First-principles data

r2SCAN gives RuSbO4 in I4_1md, no. 109 an in-plane (ab) electron effective mass of 0.43 m₀ and an electron effective mass me* along the c direction of 1.4 m₀. r2SCAN predicts that Rh5PtGa4 intermetallic in P4/mmm, no. 123 has a Fermi-level DOS projected onto Rh 4d orbitals (per eV per Rh atom) of 0.73, a Fermi-level DOS projected onto Pt 5d orbitals (per eV per Pt atom) of 1.62, a Fermi-level DOS projected onto Ga 4s orbitals (per eV per Ga atom) of 0.014 and a Fermi-level DOS projected onto Ga 4p orbitals (per eV per Ga atom) of 0.093. PBEsol+D3 gives InAl3Sb4 in I-42m (remark: doubtful: it includes the strain energy of another functional's geometry) a formation energy from the elements of -0.1 eV per atom. r2SCAN with HSE06 band edges gives a silicon-for-arsenic substitution in magnesium arsenide (MgAs2) in I4_122, no. 98 (at the defect's most favorable μ limit) a midgap formation energy of 1.84 eV. r2SCAN+U gives chromium molybdenum oxide (CrMoO4) in I4_1md, no. 109 a mean Bader charge on chromium atoms of 1.94 e, a mean Bader charge on molybdenum atoms of 2.64 e and a mean Bader charge on oxygen atoms of -1.15 e. r2SCAN+rVV10 with HSE06 band edges gives monolayer SnSe on Td-WTe2 (remark: this method failed a lab check: a barrier's change between two contacts, against spectra) an n-type Schottky barrier height of 1.358 eV and a p-type Schottky barrier height of 0.187 eV. r2SCAN gives Hf3Co2In3 intermetallic in P-62m, no. 189 a magnetic moment of 0.0 μ_B/atom. r2SCAN gives SnZnTeO6 in P-31c, no. 163 a number of electrons in occupied 5s states per Te atom of 0.7, a mean energy of the filled tellurium 5s states measured from the valence band edge of -9.44 eV, a number of electrons in occupied 5p states per Te atom of 1.2, a mean energy of the filled tellurium 5p states measured from the valence band edge of -5.20 eV, a number of electrons in occupied 2p states per O atom of 5.0 and a mean energy of the filled oxygen 2p states measured from the valence band edge of -2.45 eV. PET-OMat-S (machine-learned potential) gives Y5CoHg4 intermetallic in P4/mmm, no. 123 (at p = 0.5 GPa) a cell volume per atom of 24 A^3/atom. r2SCAN+D4 gives C8O4Se2 in Pnnm a mh* (harmonic average over directions) of 1.048 m₀. r2SCAN gives Fe5RhPt2 in I4/mmm a magnetic moment of 2.0 μ_B/atom. r2SCAN gives barium metagermanate in P-62m, no. 189 an elastic stiffness constant C11 of 72.0 GPa, an elastic stiffness constant C12 of 32.4 GPa, an elastic stiffness constant C13 of 41.8 GPa, an elastic stiffness constant C33 of 193 GPa and an elastic stiffness constant C44 of 24.4 GPa. HSE06 gives cesium zirconium vanadium oxide (CsZr2V3O12) in P2_13, no. 198 a calculated electronic band gap of 4.6 eV. r2SCAN gives ScHf2Zn2 intermetallic in Cmcm, no. 63 an unscreened plasma frequency of 2.38 eV, a root mean square (RMS) electron velocity on the Fermi surface of 2.71 ×10⁵ m/s, a product of electrical resistivity ρ and carrier mean free path λ of 26.4 ×10⁻¹⁶ Ω m², a smallest intraband plasma frequency of 1.21 eV, a max. plasma freq. of 3.22 eV and a resistivity scaling figure of merit ρλ for the best axis of 15.7 ×10⁻¹⁶ Ω m². r2SCAN+rVV10 with HSE06 band edges predicts that a Fm-3m magnesium sulfide (100)/P4_2/nmc zirconia(001) heterostructure has a valence band offset Ev(MgS) − Ev(ZrO2) of 2.11 eV and a conduction band offset Ec(MgS) − Ec(ZrO2) of 0.256 eV. r2SCAN+rVV10 predicts that potassium antimonide (KSb2) in C2/m, no. 12 has a per cent change in a-axis length for a unit-cell volume change of 1 per cent of 0.47, a percentage b-axis strain at 1% volumetric strain of 0.14 and a relative change in cell parameter c (%) for a relative volume change of 1% of 0.40. r2SCAN+rVV10 shifted to the HSE06 gap predicts that cesium strontium iodide (Cs2SrI4) in C2/m, no. 12 has a photon energy hν at the 1 per micron onset of direct absorption of 4.85 eV, a calculated offset of the absorption onset above the band gap of 0.37 eV, a photon energy hν at the 10 per micron onset of direct absorption of 5.50 eV, a direct absorption coefficient at 589 nm of 0.00 per μm and an ideal solar cell efficiency for a 0.5 μm thick absorber with direct absorption only of 0.0 %. Experimentally, Ce7O12 (R-3) has a volume of 15.64 Å³/atom (diffraction). r2SCAN+U predicts that ι-Ce7O12 has a cell volume per atom of 16 A^3/atom. r2SCAN+rVV10 and r2SCAN gives LaSrPS in R3m, no. 160 a k²_max (thickness-shear mode) of 0.7 %, a maximum clamped-film piezoelectric constant e31,f of 0.22 C m⁻² and an energy-harvesting figure of merit FOM_max of 0.31 GPa. r2SCAN+rVV10 gives K3Pa3PuSe8 in R-3m a formation energy from the elements of -1.6 eV per atom. r2SCAN+rVV10 predicts that TiNiCl6 in P-31m (remark: doubtful) has a mh* (harmonic average over directions) of 1.384 m₀. r2SCAN predicts that Pt2La2SiGe3 in Amm2, no. 38 (-1.5% axial strain in the [001] direction) (remark: doubtful) has an E_strain of 1.789 meV/atom. HSE06 gives Mg on C's site next to a vacancy of C in C in Fd-3m a net magnetic moment of the defect with charge 0 of 0 Bohr magnetons and a net magnetic moment of the defect with charge -2 of 2 Bohr magnetons. LDA predicts that NiCuPt in Imma (at 4.5 GPa) has a magnetic moment of 0.2 μ_B/atom.